Simulation summary

Formula; Space group; Case; Method; Remark; Result; experiment
La6BiAs3Te2; P-1; -; r2SCAN meta-GGA; -; "lattice constant a 4.476 Å; lattice constant b 9.069 Å; lattice constant c 10.11 Å"; -
4H-SnS2; P63mc; -; r²SCAN+D3(BJ); -; "lattice constant a 3.658 Å; lattice constant c 11.90 Å; density 4.403 g/cm³; mean distance to the nearest neighbour 2.568 Å; mean distance from Sn to its 6 nearest neighbours 2.569 Å"; "a = 3.65, c = 11.8 Å (berndtite-4H); SnS2 (berndtite, P-3m1): density = 4.5 g/cm³ (synthetic)"
Li₃RhO₄; Cmmm, orthorhombic; -1% biaxial strain in the (010) plane; HSE06 hybrid DFT; -; "lattice constant a 5.859 Å; lattice constant b 8.005 Å; lattice constant c 2.950 Å; density 4.507 g/cm³; mean distance to the nearest neighbour 1.964 Å; shortest distance from Li to its first shell of neighbours 2.004 Å"; -
Nb₃Br₈; R3̄m, rhombohedral; -; AM05; it relaxed far from the starting structure; "lattice constant a 7.059 Å; lattice constant c 48.740 Å"; a = 7.08, c = 38.975 Å (β)
chalcopyrite MgSiAs2; I-42d; -; r2SCAN meta-GGA; -; "lattice constant a 5.916 Å; lattice constant c 10.69 Å; density 3.589 g/cm³; mean distance to the nearest neighbour 2.424 Å; shortest distance from Si to its first shell of neighbours 2.359 Å; longest distance from Si to its first shell of neighbours 2.359 Å"; a = 5.908, c = 10.6 Å